Calculated properties

1. 2H-MoSe2 [P6_3/mmc, No. 194]: GW (G0W0@r²SCAN) calculated band gap 1.35 eV; vs measured: band gap 1.11 eV
2. Y4Ni2InSi4 [C2/m]: r2SCAN meta-GGA unscreened plasma energy of free electrons 2.48 eV, least unscreened plasma energy over polarisations 1.96 eV, lowest plasmon 15.16 eV, sunlight absorbed by an opaque piece 48 %, daylight through a 10 nm film 24 %, width of hyperbolic range 0.00 eV
3. TiSnF6 [Fm-3m, No. 225]: MGGAC (remark: doubtful) mean electron effective mass 5.56 m_e
4. InS [P-6m2, No. 187]: r²SCAN+rVV10 and r²SCAN largest shear thickness coupling k2 0.0 %, largest clamped film e31f 0.02 C/m², largest harvesting figure 0 GPa
5. amorphous tantalum-oxygen (28.6 at.% Ta and 71.4 at.% O), ytterbium replacing tantalum (YbTa): HSE06 hybrid DFT (remark: this method failed its lab check; a learned potential made the glass; often metastable) standard deviation over sites of the transition level above valence band (-2/-3) 0.25 eV
6. InMg2AgS4 [I-42m, No. 121], magnesium vacancy defect (VMg), in the growth limit that most favours this defect: r²SCAN with HSE06 band edges (remark: further charges may be stable) formation energy with Fermi level at valence band top (charge +4) 2.37 eV, formation energy with Fermi level at valence band top (charge +3) 1.72 eV, formation energy with Fermi level at valence band top (charge +2) 1.55 eV, formation energy with Fermi level at valence band top (charge -1) 3.29 eV, formation energy with Fermi level at valence band top (charge -2) 4.88 eV
7. PdZnTeO6 [P-31c, No. 163]: r2SCAN meta-GGA field gradient Vzz (O) -15.2 ×10²¹ V/m², field gradient's asymmetry (O) 0.23, quadrupole coupling size (O) 9.42 MHz, highest NQR line (O) 2.80 MHz
8. amorphous TiBaOx (Ti:Ba = 77:23): r2SCAN meta-GGA (remark: a learned potential made the glass) static dielectric constant 23.208
9. (021)-oriented LaC6N9 surface [Cmcm, No. 63], N termination above 2 C, 2 N, N and 2 C, from the bulk band edges: HSE06 hybrid DFT surface electron affinity 2.94 eV
10. SnFeMnTa [F-43m, No. 216], temperature: 300 K: r2SCAN meta-GGA cubic forces at classical thermal displacements percent of harmonic 13, four phonon percent of heat carrying phonons scattering 4, tunnelling percent of conductivity 1
11. Al4Ga3InP8 [R3m, No. 160], lead replacing aluminum (PbAl) (site 2 of 4), sublattice concentration 1/12: B3LYP (remark: doubtful: the k-mesh, or the interpolation on it, may be too coarse) calculated widest gap near the Fermi level 0.713 eV, net spin moment of the cell 1 μB, largest spin moment on one atom 0.116 μB
12. Tl2Pu6C [Fm-3m, No. 225]: r2SCAN meta-GGA calculated band gap 0.00 eV
13. Pu2BrCl5 [Pm, No. 6]: r²SCAN+rVV10 net magnetic moment 0.00 μB/atom
14. Ir6Pb10O27 [R3m, No. 160]: r2SCAN meta-GGA calculated band gap 0.00 eV
15. BaPb2Co3Ge3O12 [P63]: r²SCAN+U formation energy -1.78 eV/atom
16. Au2AgPd6 [C2/m, No. 12]: r2SCAN meta-GGA resistivity times mean free path along worst axis 13.9 ×10⁻¹⁶ Ω m²
17. In3PbCs3Br8 [R-3m, No. 166]: r²SCAN+rVV10 mean electron effective mass 0.53 m_e
18. CrKRbO4 [P2_1/m, No. 11]: r2SCAN meta-GGA energy above hull 22 meV/atom, cohesive energy 4.48 eV/atom, density 3.26 g/cm³
19. BiSiTe3 [R-3, No. 148]: r²SCAN + SOC (remark: The undoped crystal's own electrons and holes change the coefficient by 10 μV/K or more up to 10¹⁹ per cm³ at 600 K and up to 10¹⁹ at 900 K, and the second set's often at heavier doping and lower temperature too. Those values, of which some even have their sign reversed, hang on the gap, and on giving electrons and holes the same relaxation time. r2SCAN usually makes a gap too narrow. HSE06 gives these bands a gap of 0.39 eV) undoped carriers of each sign (300 K) 9.4e+15 per cm³, undoped carriers of each sign (600 K) 7.5e+17 per cm³, undoped carriers of each sign (900 K) 5.4e+18 per cm³
20. Al6Se5S [P3m1, No. 156]: r²SCAN+D3(BJ) mean electron effective mass 0.49 m_e
21. SnSe2 [R-3m, No. 166]: vdW-DF3-opt2 volume 26.8 Å³/atom; vs measured: SnSe2 (P-3m1): volume 25.74 Å³/atom (diffraction)
22. SrBaGeAs2 [P2_1, No. 4], (001) biaxial strain, ε_∥ = +1.5%, ε_⊥ = 0: HSE06 hybrid DFT calculated smallest direct gap 1.280 eV
23. AcTbNa2Se4 [P2/m, No. 10]: r²SCAN+rVV10 shifted to the HSE06 gap (remark: 4f levels left out) onset of direct absorption at 1 per μm 3.31 eV, calculated onset above band gap 0.51 eV, onset of direct absorption at 10 per μm 3.51 eV, direct absorption at 589 nm 0.00 per μm, efficiency of an ideal solar cell 0.5 μm thick by direct absorption 2.1 %
24. NbSrS3 [Pm-3m, No. 221]: rSCAN density of states within about 0.2 eV of the Fermi level 0.274 states/eV per atom
25. NbAlC2 [P4/mmm, No. 123]: DFT (PBEsol) density of states within about 0.2 eV of the Fermi level 0.240 states/eV per atom, mean Fermi velocity 4.802 10⁵ m/s
26. BiP [C2/m, No. 12]: r²SCAN+rVV10 interband ε2 (3 eV) 11, interband ε2 (5 eV) 8.5
27. Ti5Si2Sb [I4/mcm, No. 140], fluorine at an interstitial site (F_i): r2SCAN meta-GGA binding energy of one added F atom 4.45 eV, volume that one added F atom takes up 5.1 Å³, change of the cell's net moment with one F atom added 0.00 μB
28. CuFrF4 [P4/mbm, No. 127]: r²SCAN + SOC valence spin splitting 0.00 meV, valence spin splitting coefficient α 0.00 eV Å, conduction spin splitting 0.00 meV, conduction spin splitting coefficient α 0.00 eV Å
29. Ga2V6C [I4/mmm, No. 139], -0.75% (100) biaxial strain: DFT (PBEsol) volume 12.6 Å³/atom
30. Ti3InO [Cmcm]: r²SCAN with the coupling to phonons Sommerfeld coefficient γ in r2SCAN, with any correction for spin-orbit coupling 7.96 mJ/(mol K²)
31. (100)-oriented MoCaO4 surface [I4_1/amd, No. 141], O termination above CaMoO2: r2SCAN meta-GGA filled surface states above valence top 0.27 eV, tensile surface stress averaged over directions 0.8 N/m
32. Sr2Zn7Ga [P-4m2]: r2SCAN meta-GGA unscreened plasma energy of free electrons 5.58 eV, least unscreened plasma energy over polarisations 4.32 eV, lowest plasmon 11.16 eV, plasmonic quality −ε1/ε2 at 633 nm 0.79, sunlight absorbed by an opaque piece 28 %, daylight through a 10 nm film 27 %